With r2SCAN meta-GGA, we obtain for TiPtCuAu (I-4m2) a plasma energy ħω_p of 2.05 eV, an RMS Fermi velocity of 2.67 ×10⁵ m/s, a resistivity–mean free path product (ρλ) of 41.8 ×10⁻¹⁶ Ω m², a smallest intraband plasma frequency of 1.17 eV, a maximum plasma frequency of 2.37 eV and a best-axis ρλ of 33.9 ×10⁻¹⁶ Ω m².

With r2SCAN+rVV10 and r2SCAN, we obtain for ordered Mg0.4Cd0.2Zn0.4Se (Imm2, #44) a maximum longitudinal piezoelectric coefficient e33* of 0.21 C m⁻², a maximum d33 over all directions of 3.5 pC/N, a maximum piezoelectric strain constant in shear of 6.5 pC/N, an abs(dh) of 0.1 pC/N, a longitudinal g_max of 47.4 mV m/N and a maximum piezoelectric coupling k² for the thickness mode of 0.6 %.

With r2SCAN meta-GGA, we obtain for CoPd3Ge4 (Pm, #6) an average Bader volume of Pd of 16.9 Å^3, an average Bader volume of Co of 12.2 Å^3 and an average Bader volume of Ge of 15.0 Å^3.

Calculations on vanadyl arsenate (VAsO5) (P4/nmm, #129) with SevenNet-0+D3(BJ) (machine-learned potential) yield a V/N of 13 Å³ per atom. As measured, VAsO5 (P21/c) has a volume of 11.92 Å³/atom (298 K, diffraction).

Calculations on ScRhTe (F-43m) (at 300 K) with r2SCAN meta-GGA yield a frequency at 50% cumulative lattice thermal conductivity for 100 nm grains of 87 cm-1 and a frequency at 90% cumulative lattice thermal conductivity for 100 nm grains of 142 cm-1.

Calculations on Tl2Sb2OF10 (P2/c, #13) with r2SCAN meta-GGA yield a number of 6s electrons per thallium atom in filled states of 1.9, a band center ε_6s − E_VBM of occupied Tl states of -0.95 eV, a number of 6p electrons per thallium atom in filled states of 0.3, a band center ε_6p − E_VBM of occupied Tl states of -2.97 eV, a number of 5s electrons per antimony atom in filled states of 0.6 and a band center ε_5s − E_VBM of occupied Sb states of -7.92 eV.

Calculations on C11H14N4O7 (P-1) with r2SCAN+rVV10 yield an energy above the convex hull of 456 meV/atom, an atomization energy per atom of 4.56 eV atom⁻¹ and a mass density of 1.66 g/cm3.

Calculations on the (100) Pb3S2Se surface (Immm, #71) (4.2 Å thick) with HSE06 hybrid DFT yield a calculated min. direct gap of 2.462 eV.

With MACE-MPA-0 (machine-learned potential), we obtain for GaAlBP3 (Imm2, #44) a V/N of 17 Å³ per atom.

With r2SCAN meta-GGA, we obtain for ordered In0.75Ga0.25N (Cm, #8) a shear modulus μ of 65 GPa and a modulus of elasticity of 171 GPa.

Calculations on C12H11CuIN3O (P-1) with r2SCAN+rVV10 yield an elastic constant C45 of 1.6 GPa, an elastic constant C46 of 1.5 GPa and an elastic constant C56 of 0.2 GPa.

Calculations on Gd2CoSn6 (Cmmm, #65) with r2SCAN meta-GGA yield a heat of formation of -0.4 eV atom⁻¹.